Calculated properties

formula; space group; theory; result; measured
AgCmTe2; P-42_1m; r2SCAN+rVV10 shifted to the HSE06 gap; "refractive index at long wavelengths 3.11; electronic permittivity 9.70; refractive index at 589 nm 4.01; birefringence at long wavelengths 0.075; birefringence at 589 nm 0.135; onset of direct absorption at 1 per μm 1.92 eV"; -
perovskite NaOsO3; -; r2SCAN shifted to the HSE06 gap; "refractive index at long wavelengths 3.28; electronic permittivity 10.8; refractive index at 589 nm 5.49; birefringence at long wavelengths 0.041; birefringence at 589 nm 0.274; onset of direct absorption at 1 per μm 1.98 eV"; -
thallium neptunium sulfide (Tl4NpS4); C2/m; r2SCAN+rVV10 shifted to the HSE06 gap; "refractive index at long wavelengths 2.80; electronic permittivity 7.82; refractive index at 589 nm 3.19; birefringence at long wavelengths 0.050; birefringence at 589 nm 0.066; onset of direct absorption at 1 per μm 2.12 eV"; -
strontium zinc bismuth arsenide (Sr2ZnBiAs); Cmc2_1; r2SCAN+rVV10 shifted to the HSE06 gap; "refractive index at long wavelengths 3.17; electronic permittivity 10.1; refractive index at 589 nm 3.95; birefringence at long wavelengths 0.391; birefringence at 589 nm 0.278; onset of direct absorption at 1 per μm 1.46 eV"; -
potassium sodium cadmium chloride (K3Na3CdCl8); R-3m; r2SCAN+rVV10 shifted to the HSE06 gap; "refractive index at long wavelengths 1.60; electronic permittivity 2.55; refractive index at 589 nm 1.62; birefringence at long wavelengths 0.002; birefringence at 589 nm 0.002; Abbe number 46"; -
Cd4BeTe5; I-4; r2SCAN shifted to the HSE06 gap + spin-orbit coupling; "refractive index at long wavelengths 2.69; electronic permittivity 7.25; refractive index at 589 nm 3.01; birefringence at long wavelengths 0.014; birefringence at 589 nm 0.008; onset of direct absorption at 1 per μm 1.85 eV"; -
M-fergusonite DyTaO4; -; r2SCAN shifted to the HSE06 gap; "refractive index at long wavelengths 2.04; electronic permittivity 4.17; refractive index at 589 nm 2.08; birefringence at long wavelengths 0.090; birefringence at 589 nm 0.098; Abbe number 44"; DyTaO4 (M'-type fergusonite, P2/a, P2/c): electronic permittivity = 4.66 (ceramic, 300 K, infrared reflectivity fit)
terbium osmium bromide (Tb4OsBr4); C2/c; r2SCAN+rVV10 shifted to the HSE06 gap; "refractive index at long wavelengths 2.91; electronic permittivity 8.45; refractive index at 589 nm 3.58; birefringence at long wavelengths 0.158; birefringence at 589 nm 1.010; onset of direct absorption at 1 per μm 1.46 eV"; -
SrSiS3; P2_1/c; r2SCAN+rVV10 shifted to the HSE06 gap; "refractive index at long wavelengths 2.04; electronic permittivity 4.18; refractive index at 589 nm 2.11; birefringence at long wavelengths 0.089; birefringence at 589 nm 0.102; Abbe number 23"; -
barium calcium iridium oxide (Ba3CaIrO6); R-3c; r2SCAN shifted to the HSE06 gap; "refractive index at long wavelengths 2.25; electronic permittivity 5.04; refractive index at 589 nm 1.79; birefringence at long wavelengths 0.199; birefringence at 589 nm 0.326; onset of direct absorption at 1 per μm 1.53 eV"; -
C2H8Cl6CuNZr; P21/c; r2SCAN+rVV10 shifted to the HSE06 gap; "refractive index at long wavelengths 1.81; electronic permittivity 3.28; refractive index at 589 nm 1.86; birefringence at long wavelengths 0.111; birefringence at 589 nm 0.150; Abbe number 20"; -
HgGaSCl; P3m1; r2SCAN+rVV10 shifted to the HSE06 gap; "refractive index at long wavelengths 2.44; electronic permittivity 5.95; refractive index at 589 nm 2.79; birefringence at long wavelengths 0.172; birefringence at 589 nm 0.342; onset of direct absorption at 1 per μm 2.26 eV"; -
BaZrSe3; Pnma; r2SCAN+rVV10 shifted to the HSE06 gap; "refractive index at long wavelengths 3.08; electronic permittivity 9.49; refractive index at 589 nm 3.52; birefringence at long wavelengths 0.040; birefringence at 589 nm 0.108; onset of direct absorption at 1 per μm 1.44 eV"; -
Y2NBrCl2; C2/m; r2SCAN+rVV10 shifted to the HSE06 gap; "refractive index at long wavelengths 1.99; electronic permittivity 3.95; refractive index at 589 nm 2.04; birefringence at long wavelengths 0.043; birefringence at 589 nm 0.048; Abbe number 25"; -
BaZn2(AsO4)2; R-3; r2SCAN shifted to the HSE06 gap; "refractive index at long wavelengths 1.81; electronic permittivity 3.26; refractive index at 589 nm 1.83; birefringence at long wavelengths 0.012; birefringence at 589 nm 0.012; Abbe number 48"; -
strontium zirconium oxide (SrZrO3); C2/m; r2SCAN shifted to the HSE06 gap; "refractive index at long wavelengths 1.90; electronic permittivity 3.63; refractive index at 589 nm 1.94; birefringence at long wavelengths 0.047; birefringence at 589 nm 0.052; Abbe number 40"; -
Rb3SBr; Pnma; r2SCAN+rVV10 shifted to the HSE06 gap; "refractive index at long wavelengths 1.74; electronic permittivity 3.04; refractive index at 589 nm 1.81; birefringence at long wavelengths 0.021; birefringence at 589 nm 0.032; onset of direct absorption at 1 per μm 2.93 eV"; -
SrGa2I8; C2/m; r2SCAN+rVV10 shifted to the HSE06 gap; "refractive index at long wavelengths 1.96; electronic permittivity 3.85; refractive index at 589 nm 2.04; birefringence at long wavelengths 0.050; birefringence at 589 nm 0.055; Abbe number 16"; -
MnSn2SbO8; Cmmm; r2SCAN+U shifted to the HSE06 gap; "refractive index at long wavelengths 2.00; electronic permittivity 4.00; refractive index at 589 nm 2.05; birefringence at long wavelengths 0.092; birefringence at 589 nm 0.106; onset of direct absorption at 1 per μm 3.91 eV"; -
Ga2VBr2Cl6; P-3; r2SCAN+U+rVV10 shifted to the HSE06 gap; "refractive index at long wavelengths 1.70; electronic permittivity 2.89; refractive index at 589 nm 1.73; birefringence at long wavelengths 0.048; birefringence at 589 nm 0.053; Abbe number 33"; -
cesium silver aluminum chloride (CsAgAl2Cl8); P-3; r2SCAN+rVV10 shifted to the HSE06 gap; "refractive index at long wavelengths 1.69; electronic permittivity 2.86; refractive index at 589 nm 1.71; birefringence at long wavelengths 0.004; birefringence at 589 nm 0.004; Abbe number 50"; -
PbHg2S2I2; P4/mbm; r2SCAN shifted to the HSE06 gap + spin-orbit coupling; "refractive index at long wavelengths 2.74; electronic permittivity 7.53; refractive index at 589 nm 3.15; birefringence at long wavelengths 0.054; birefringence at 589 nm 0.048; onset of direct absorption at 1 per μm 2.23 eV"; -
Fe6OF11; Amm2; r2SCAN+U shifted to the HSE06 gap; "refractive index at long wavelengths 1.65; electronic permittivity 2.73; refractive index at 589 nm 1.71; birefringence at long wavelengths 0.099; birefringence at 589 nm 0.147; onset of direct absorption at 1 per μm 2.75 eV"; -
cesium beryllium plutonium selenide (CsBePuSe3); P2_1/m; r2SCAN+rVV10 shifted to the HSE06 gap; "refractive index at long wavelengths 2.19; electronic permittivity 4.79; refractive index at 589 nm 2.41; birefringence at long wavelengths 0.227; birefringence at 589 nm 0.499; onset of direct absorption at 1 per μm 2.16 eV"; -
scandium protactinium selenide (ScPaSe4); C2/m; r2SCAN+rVV10 shifted to the HSE06 gap; "refractive index at long wavelengths 2.68; electronic permittivity 7.20; refractive index at 589 nm 3.03; birefringence at long wavelengths 0.406; birefringence at 589 nm 0.628; onset of direct absorption at 1 per μm 2.28 eV"; -
manganese protactinium molybdenum oxide (MnPa2MoO8); I-4m2; r2SCAN+U shifted to the HSE06 gap; "refractive index at long wavelengths 2.32; electronic permittivity 5.40; refractive index at 589 nm 2.40; birefringence at long wavelengths 0.013; birefringence at 589 nm 0.014; Abbe number 22"; -
magnesium fluoride (MgF2); Imma; r2SCAN shifted to the HSE06 gap; "refractive index at long wavelengths 1.25; electronic permittivity 1.55; refractive index at 589 nm 1.25; birefringence at long wavelengths 0.004; birefringence at 589 nm 0.005; Abbe number 110"; "MgF2 (P42/mnm): refractive index = 1.389 (polycrystal, at 587.6 nm), size of the birefringence = 0.012 (single crystal, green light, optically positive); MgF2 (rutile, P42/mnm): electronic permittivity = 1.9"
Sr2AlSbTe5; Cmc21; r2SCAN+rVV10 shifted to the HSE06 gap; "refractive index at long wavelengths 3.20; electronic permittivity 10.2; refractive index at 589 nm 4.52; birefringence at long wavelengths 0.187; birefringence at 589 nm 1.335; onset of direct absorption at 1 per μm 1.92 eV"; -
Rb2XeF8; Imm2; r2SCAN shifted to the HSE06 gap; "refractive index at long wavelengths 1.68; electronic permittivity 2.81; refractive index at 589 nm 1.72; birefringence at long wavelengths 0.054; birefringence at 589 nm 0.045; Abbe number 21"; -
SrCa3Mg4Si8O24; P2; r2SCAN shifted to the HSE06 gap; "refractive index at long wavelengths 1.66; electronic permittivity 2.76; refractive index at 589 nm 1.67; birefringence at long wavelengths 0.029; birefringence at 589 nm 0.030; Abbe number 75"; -
lithium yttrium neptunium oxide (Li2YNpO6); R-3; r2SCAN shifted to the HSE06 gap; "refractive index at long wavelengths 2.08; electronic permittivity 4.31; refractive index at 589 nm 2.15; birefringence at long wavelengths 0.033; birefringence at 589 nm 0.044; Abbe number 17"; -
potassium yttrium zirconium selenide (K2Y2ZrSe6); C2/m; r2SCAN+rVV10 shifted to the HSE06 gap; "refractive index at long wavelengths 2.39; electronic permittivity 5.72; refractive index at 589 nm 2.63; birefringence at long wavelengths 0.217; birefringence at 589 nm 0.347; onset of direct absorption at 1 per μm 2.86 eV"; -